DFT results

With HSE06 hybrid DFT, we obtain for YMg2Si2 [P4/mmm] (-1.6% biaxial strain in the (001) plane) a calculated electronic band gap of 0.00 eV.

Calculations on RhPd9Pt2 [P4/mmm] with r2SCAN meta-GGA yield an enthalpy of formation of 0.01 eV per atom.

Calculations on Ca3La2Pt2 [C2/m] with r2SCAN meta-GGA yield a shear modulus G of 12.9 GPa, a Young's modulus E of 34.2 GPa, a Poisson's ratio of 0.32, a crystal density of 6.02 g/cc, an incompressibility K of 31.0 GPa and a universal anisotropy of 0.60.

With r2SCAN meta-GGA, we obtain for RuNa2TeO6 [R3] a conduction-band effective mass parallel to the ab plane of 8.4 m0 and an effective electron mass in the c direction of 36 m0.

Calculations on Pd5InSe2 [I4/mmm] with r2SCAN+rVV10 yield an enthalpy of formation of -0.42 eV per atom.

Calculations on Na(110)/YPtSb(110), fit 2 with r2SCAN+rVV10 yield a minimum distance across the interface d_min of 2.90 Å and an interface dipole potential step ΔV of -0.704 eV.

Calculations on chalcopyrite GaCuS2 (+1.5% biaxial strain in the (001) plane) with DFT (PBEsol) yield an E_strained − E_unstrained of 2.580 meV per atom and an average in-plane stress (tensile positive) of 1.493 GPa.

With Boltzmann equation in r2SCAN, we obtain for Al2GaN3 [Cm] a fractional contribution of intermode tunnelling to κ_ph at T = 300 K from the phonon Boltzmann equation in r2SCAN of 0.00 %, an anisotropy factor κ_lat(max)/κ_lat(min) at T = 300 K from the BTE with the r2SCAN meta-GGA of 1.48, a lowest directional κ_L at 300 K (r2SCAN, phonon BTE) of 105.81 W/(m K), a r2SCAN BTE mode-averaged phonon linewidth normalized by frequency at 300 K of 0.30 % and a mean phonon thermal conductivity at 300 K calculated with the r2SCAN functional of 129.26 W/(m K).

Calculations on the (10-1) surface of C4H6CdClN3O3S [P-1] (O (out of OH) termination above H (out of HS), S (out of HS), CO2H, H (out of OH) and C, from the bulk band edges) with HSE06 hybrid DFT yield a surface electron affinity χ of 2.26 eV.

Calculations on TiZrAs [I4/mmm] with SCAN+rVV10 yield a density of electronic states g(E) within roughly 0.4 eV on either side of the Fermi level of 0.563 states/eV per atom.

Calculations on Hf3PtAu2Zn3 [P-62m] with r2SCAN meta-GGA yield a ρλ along the worst axis of 52.9 ×10⁻¹⁶ Ω m².

With r2SCAN meta-GGA, we obtain for CoZrGe3 [Cmmm] a calculated electronic band gap of 0.00 eV.

With r2SCAN+rVV10, we obtain for RuLiCs2Cl6 [P-3m1] an effective hole mass parallel to the ab plane of 9.9 m0 and a hole effective mass along the c axis of 9.2 m0.

Calculations on 21H-SiC [P3m1] with r2SCAN meta-GGA yield a vibrational free energy F_vib at T = 50 K of 112 meV per atom, a vibrational free energy F_vib at T = 100 K of 112 meV per atom, a vibrational free energy F_vib at T = 200 K of 110 meV per atom, a vibrational free energy F_vib at T = 298 K of 104 meV per atom, a vibrational free energy F_vib at T = 600 K of 58 meV per atom and a vibrational free energy F_vib at T = 1000 K of -50 meV per atom.

Calculations on PdNi4Co5Fe2 [C2/m] with EAM (force field) yield a polycrystalline transverse sound velocity of 2.541 km/s and a Debye characteristic temperature from elastic data of 376.3 K.

With HSE06 with r2SCAN's spin-orbit shift, we obtain for 1L-BiTeCl/1L-MoSi2N4 a calculated energy gap of MoSi2N4 of 2.40 eV and a calculated energy gap of BiTeCl of 1.54 eV.

Calculations on Co8NbZr3 [R3m] with r2SCAN meta-GGA (remark: metallic, and in good metals electrons carry most of the heat) yield a K/μ of 2.31, a compressional wave velocity of 5.71 km/s, a sound velocity v_T (shear mode) of 2.99 km/s, a mean sound velocity v_m of 3.35 km/s, a Debye temperature of 417 K and a lower limit of lattice thermal conductivity of 1.1 W/(m K).

With DFT-LDA, we obtain for Pd2SrP2 [P4/mmm] a calculated electronic band gap of 0.00 eV. As measured, Pd2SrP2 (I4/mmm) has a band gap of 0 eV (a metal, no gap).

With r2SCAN meta-GGA, we obtain for Ba2Mg5In5 [Pmmm] a ρλ along the worst axis of 21.9 ×10⁻¹⁶ Ω m².

With r2SCAN with HSE06 band edges, we obtain for a boron-on-nitrogen antisite defect in Sr3BN3 [P4/mmm] (site 2g at 0 0 0.34, in the growth that favours it most) (remark: further charges may be stable) a defect formation enthalpy with the Fermi energy at midgap of 4.69 eV.

With r2SCAN meta-GGA, we obtain for BaPtCu2 [R3m] an electric field gradient (EFG) V_zz at barium nuclei of -15.8 ×10²¹ V/m², a η_Q(Ba) of 0.00, a size of the Ba NMR quadrupolar coupling C_Q of 90.0 MHz and a highest ν_NQR(Ba) of 45.0 MHz.

Calculations on C2F4 [P2_1/c] (at 1 GPa) with r2SCAN+D3(BJ) (remark: without LO-TO splitting) yield a maximum zone-center phonon frequency (no LO-TO splitting) of 1915 1/cm.

Calculations on CrKO2 [R-3m] with r2SCAN+U and HSE06 yield a high-frequency dielectric constant of 3.90, an ionic dielectric constant of 5.09, an optical refractive index of 1.97, a birefringence magnitude of 0.233, a normal-incidence reflectivity from ε_∞ of 0.107 and an electronic polarizability volume of 5.64 Å³ per formula unit.

With r2SCAN+rVV10, we obtain for CdMgSe2 [Pc] a shear modulus G of 16.1 GPa, a Young's modulus E of 43.4 GPa, a Poisson's ratio of 0.34, a crystal density of 4.71 g/cc, an incompressibility K of 44.5 GPa and a universal anisotropy of 0.67.

With HSE06 hybrid DFT, we obtain for RuCrCa2O6 [P2_1/c] a largest absolute integrated magnetization in any Cr atomic sphere of 2.35 μ_B, a largest absolute integrated magnetization in any Ru atomic sphere of 1.59 μ_B and a largest absolute integrated magnetization in any O atomic sphere of 0.11 μ_B.

With r2SCAN meta-GGA, we obtain for the (100) surface of BeB2CN4 [Pmn2_1] a γ_surf of 1.95 J/m².

With r2SCAN shifted to the HSE06 gap, we obtain for Ba3CaTa2O9 [P-3m1] a n_o(589 nm) of 2.06 and a refractive index n in the crystallographic c direction at λ = 589 nm of 2.04.

With HSE06 hybrid DFT, we obtain for Ti2Ru3Bi2 [R3m] a min. optical phonon freq. at Γ (imag. as negative) of 93.33 1/cm.

With HSE06 hybrid DFT, we obtain for TiSbO4 [P-1] a calculated electronic band gap of 2.52 eV.

With r2SCAN meta-GGA, we obtain for CuKPO4 [P2_1] a second-order elastic constant C11 of 84.9 GPa, a second-order elastic constant C12 of 46.9 GPa, a second-order elastic constant C13 of 36.4 GPa, a second-order elastic constant C22 of 108 GPa, a second-order elastic constant C23 of 39.9 GPa and a second-order elastic constant C33 of 66.9 GPa.

With r2SCAN meta-GGA, we obtain for PdTi6S12 [C2/m] a NN Ti–S separation of 2.39 Å and a NN Pd–S separation of 2.50 Å.

Calculations on BaPdI4O12 [P1] with HSE06 hybrid DFT yield a calculated E_g (direct) of 3.98 eV. Experiment gives it a band gap of 1.97 eV (UV-vis diffuse reflectance).